compound & space group & observed & method & net magnetic moment μ [Bohr magnetons per atom] \\
\hline
Co₂FeSi & P4₂/mmc & Co2FeSi (Heusler L2_1, Fm-3m): saturation moment per atom = 1.5 μB (low temperature magnetometry) & DFT-r2SCAN & 1.43 \\
Co₂CrGa Heusler alloy & - & saturation moment per atom = 0.752 μB (at 4.2 or 5 K) & DFT-r2SCAN & 0.78 \\